DFT results

## wurtzite gallium nitride(21-30) slab (P6_3mc, no. 186), terminated by GaN over GaN, from the bulk band edges
r2SCAN results
surface electron affinity χ: 3.7 eV
observed: GaN (P63mc): surface electron affinity 4.1 eV

## MoF5 (molybdenum pentafluoride) (C2/m, no. 12)
rev-vdW-DF2 results
net magnetic moment μ: 0.2 μ_B/atom

## AgSn3Se4 (I4/mmm, no. 139)
r²SCAN+rVV10 results
Vzz at the Ag nucleus: 1.96 ×10²¹ V/m²
ηQ(Ag): 0.00

## CsErCdTe3 (Cmcm), In on Cd's site
r²SCAN+rVV10 with HSE06 band edges results
number of unpaired electrons in the +1 charge state: 0.00
number of unpaired electrons in the 0 charge state: 1
number of unpaired electrons in the -1 charge state: 0.00

## ε-indium monoselenide, +2.25% shear strain between [1-100] and [0001]
HSE06+D3 results
calculated direct band gap: 1.224 eV
elastic strain energy: 0.284 meV/atom
shear stress component: 0.139 GPa
observed: unstrained InSe (P-6m2): band gap 1.31 eV (4 K, near-band-edge photoluminescence peak)

## Cu8ZnAl2 (P-1, no. 2)
r2SCAN results
remark: metallic, and in good metals electrons carry most of the heat
K/μ: 3.34
speed of sound (longitudinal): 5.14 km/s
shear-wave speed cs: 2.38 km/s
average speed of sound: 2.68 km/s
ΘD: 348 K
amorphous limit of the lattice thermal conductivity: 1.0 W m-1 K-1

## Ag2NiO2 (C2/m, no. 12)
r2SCAN results
volume-normalized absorption cross section of a small nanosphere in water (400–700 nm): 19 μm²/μm³
volume-normalized absorption cross section of a small nanosphere in water (700–1350 nm): 11 μm²/μm³

## 2H-TaS2 (P63/mmc), +0.5% biaxial strain in the (0001) plane
HSE06+D3(BJ) results
volume: 18 Å3/atom
observed: unstrained TaS2 (P63/mmc): volume 19.18 Å³/atom (diffraction)

## TiPdAuZn (F-43m, no. 216)
r2SCAN results
wavelength of the reflectance dip: 460 nm
reflectivity at the dip wavelength: 41 %

## Sc2AlCrS6 (R3)
r2SCAN results
electron density-of-states effective mass: 4.2 m0
effective density of states for electrons at T = 300 K: 2.1e+20 cm^-3
separation between the lowest conduction band and the next one of the same spin: 0.19 eV
spin splitting between the conduction band edges: 0.39 eV
valence-band hole effective mass: 0.87 m0
mdh*: 0.69 m0

## BaMg2Ir (Cmcm)
r2SCAN results
width of the photon-energy range with hyperbolic dispersion: 0.00 eV
absorptive part ε2 of the interband dielectric function averaged from 800 to 2500 nm: 24

## La12Co5Pd (C2/m, no. 12)
r²SCAN+rVV10 results
mean Bader basin volume V_Bader of La: 32.7 Å³
mean Bader basin volume V_Bader of Co: 24.7 Å³
mean Bader basin volume V_Bader of Pd: 31.3 Å³